Calculated properties

ScAl2F9 in P-3m1 was studied in r2SCAN, where its absolute value of the nuclear quadrupole coupling constant of aluminum equals 0.485 MHz and its highest NQR transition frequency for Al equals 0.145 MHz.
Within r2SCAN, monoclinic SrSO₄ in #14 is found to have an absolute value of the nuclear quadrupole coupling constant of sulfur of 0.908 MHz and a highest NQR transition frequency for S of 0.498 MHz. Experiment gives SrSO4 (Pnma) a quadrupole coupling of 1.31 MHz (for S, for ³³S, by solid-state NMR).
LaNiIn in Pnma was studied in r2SCAN, where its absolute value of the nuclear quadrupole coupling constant of nickel equals 31.5 MHz, its highest NQR transition frequency for Ni equals 16.0 MHz, its electric field gradient Vzz at In equals -7.62 ×10²¹ V/m², its (Vxx − Vyy)/Vzz at the In site equals 0.18, its absolute value of the nuclear quadrupole coupling constant of indium equals 142 MHz and its highest NQR transition frequency for In equals 23.7 MHz.
Within r2SCAN, orthorhombic ZrAs₂O₇ in #58 is found to have an absolute value of the nuclear quadrupole coupling constant of arsenic of 93.3 MHz and a highest NQR transition frequency for As of 46.6 MHz.
Within r²SCAN+rVV10, CsGaI4 in I-4 is found to have an absolute value of the nuclear quadrupole coupling constant of gallium of 1.60 MHz, a highest NQR transition frequency for Ga of 0.801 MHz, an electric field gradient Vzz at I of 57.0 ×10²¹ V/m², a (Vxx − Vyy)/Vzz at the I site of 0.11, an absolute value of the nuclear quadrupole coupling constant of iodine of 947 MHz and a highest NQR transition frequency for I of 284 MHz.
Within r2SCAN, tetragonal Ca₂Pd₃CuSb₄ in #115 is found to have an absolute value of the nuclear quadrupole coupling constant of copper of 1.44 MHz and a highest NQR transition frequency for Cu of 0.718 MHz.
orthorhombic TiVP in #62 was studied in r2SCAN, where its absolute value of the nuclear quadrupole coupling constant of vanadium equals 3.72 MHz, its highest NQR transition frequency for V equals 0.797 MHz, its electric field gradient Vzz at P equals 1.77 ×10²¹ V/m² and its (Vxx − Vyy)/Vzz at the P site equals 0.16.
tetragonal LaAu₄Ge₂ in #136 was studied in r2SCAN, where its absolute value of the nuclear quadrupole coupling constant of germanium equals 40.1 MHz and its highest NQR transition frequency for Ge equals 6.63 MHz.